Simulation summary

We ran r²SCAN on HfNbSnB [P-3m1] and found that its energy above hull is 79 meV/atom, its cohesive energy is 6.11 eV/atom, its states at Fermi level is 0.45 per eV per atom, its unenhanced Sommerfeld coefficient is 4.28 mJ/(mol K²), its density is 9.52 g/cm³ and its formation energy with spin-orbit coupling is -0.548 eV/atom.
We ran r²SCAN on Cr3B4 [Immm] and found that its energy above hull is 11 meV/atom, its cohesive energy is 5.41 eV/atom, its states at Fermi level is 0.44 per eV per atom, its unenhanced Sommerfeld coefficient is 7.21 mJ/(mol K²) and its density is 5.77 g/cm³. As measured, it has a density of 5.8 g/cm³ (orthorhombic, D7b type, calculated from lattice constants).
We ran r²SCAN on Zr5FeZn4 [P4/mmm] and found that its energy above hull is 20 meV/atom, its cohesive energy is 4.17 eV/atom, its states at Fermi level is 0.42 per eV per atom, its unenhanced Sommerfeld coefficient is 9.9 mJ/(mol K²) and its density is 7.13 g/cm³.
When TaMn8Ru3 [P3m1] is calculated with r²SCAN, the energy above hull is 196 meV/atom, the cohesive energy is 4.38 eV/atom, the states at Fermi level is 0.69 per eV per atom, the unenhanced Sommerfeld coefficient is 19.4 mJ/(mol K²), the density is 9.71 g/cm³ and the formation energy with spin-orbit coupling is 0.012 eV/atom.
When Fe4Ir15Pd [P4/mmm] is calculated with r²SCAN, the energy above hull is 65 meV/atom, the cohesive energy is 6.52 eV/atom, the states at Fermi level is 0.93 per eV per atom, the unenhanced Sommerfeld coefficient is 44.0 mJ/(mol K²), the density is 19.2 g/cm³ and the formation energy with spin-orbit coupling is -0.046 eV/atom.
We ran r²SCAN on ZrPt8 [I4/mmm] and found that its energy above hull is 0.0 meV/atom, its cohesive energy is 6.23 eV/atom, its states at Fermi level is 0.93 per eV per atom, its unenhanced Sommerfeld coefficient is 19.62 mJ/(mol K²), its density is 19.39 g/cm³ and its formation energy with spin-orbit coupling is -0.520 eV/atom.
We ran r²SCAN on Y2InSn [P4/mmm] and found that its energy above hull is 124 meV/atom, its cohesive energy is 4.13 eV/atom, its states at Fermi level is 0.65 per eV per atom, its unenhanced Sommerfeld coefficient is 6.12 mJ/(mol K²), its density is 6.46 g/cm³ and its formation energy with spin-orbit coupling is -0.660 eV/atom.
We ran r²SCAN on La2Ni16Al [R3m] and found that its energy above hull is 39 meV/atom, its cohesive energy is 4.72 eV/atom, its states at Fermi level is 0.97 per eV per atom, its unenhanced Sommerfeld coefficient is 43.5 mJ/(mol K²) and its density is 8.46 g/cm³.
We ran r²SCAN on YPd2P2 [P4/nmm] and found that its energy above hull is 114 meV/atom, its cohesive energy is 4.77 eV/atom, its states at Fermi level is 0.28 per eV per atom, its unenhanced Sommerfeld coefficient is 3.35 mJ/(mol K²) and its density is 7.11 g/cm³.
We ran r²SCAN on Nb2W5Mo5 [C2/m] and found that its energy above hull is 10 meV/atom, its cohesive energy is 6.80 eV/atom, its states at Fermi level is 0.43 per eV per atom, its unenhanced Sommerfeld coefficient is 12.2 mJ/(mol K²), its density is 13.64 g/cm³ and its formation energy with spin-orbit coupling is -0.055 eV/atom.
We ran r²SCAN on ScZr2Co3 [P-3m1] and found that its energy above hull is 0.0 meV/atom, its cohesive energy is 5.27 eV/atom, its states at Fermi level is 0.42 per eV per atom, its unenhanced Sommerfeld coefficient is 5.94 mJ/(mol K²) and its density is 6.91 g/cm³.
When TaNb2W5 [I4/mmm] is calculated with r²SCAN, the energy above hull is 18 meV/atom, the cohesive energy is 7.65 eV/atom, the states at Fermi level is 0.42 per eV per atom, the unenhanced Sommerfeld coefficient is 7.84 mJ/(mol K²), the density is 16.13 g/cm³ and the formation energy with spin-orbit coupling is -0.058 eV/atom.
When LiZrCl4 [P2/m] is calculated with r²SCAN+rVV10, the energy above hull is 46 meV/atom, the cohesive energy is 4.23 eV/atom, the states at Fermi level is 0.22 per eV per atom, the unenhanced Sommerfeld coefficient is 3.12 mJ/(mol K²) and the density is 3.00 g/cm³.
When NbS2 [R-3m] is calculated with r²SCAN+rVV10, the energy above hull is 50 meV/atom, the cohesive energy is 5.48 eV/atom, the states at Fermi level is 0.62 per eV per atom, the unenhanced Sommerfeld coefficient is 4.38 mJ/(mol K²) and the density is 4.35 g/cm³. As measured, NbS2 (P63/mmc) has a Sommerfeld coefficient of 18.39 mJ/(mol K²) (below 10 K, from the heat capacity, on a polycrystal). As measured, NbS2 (phase not stated) has a cohesive energy of 5.68 eV per atom. As measured, NbS2 (rhombohedral, R3m) has a density of 4.4 g/cm³ (298 K).
We ran r²SCAN on NbV2Pt8 [C2/m] and found that its energy above hull is 36 meV/atom, its cohesive energy is 6.15 eV/atom, its states at Fermi level is 0.79 per eV per atom, its unenhanced Sommerfeld coefficient is 20.6 mJ/(mol K²), its density is 17.57 g/cm³ and its formation energy with spin-orbit coupling is -0.569 eV/atom.
We ran r²SCAN on Ni5PtAl2 [Pbam] and found that its energy above hull is 8 meV/atom, its cohesive energy is 5.02 eV/atom, its states at Fermi level is 0.48 per eV per atom, its unenhanced Sommerfeld coefficient is 9.12 mJ/(mol K²), its density is 9.65 g/cm³ and its formation energy with spin-orbit coupling is -0.497 eV/atom.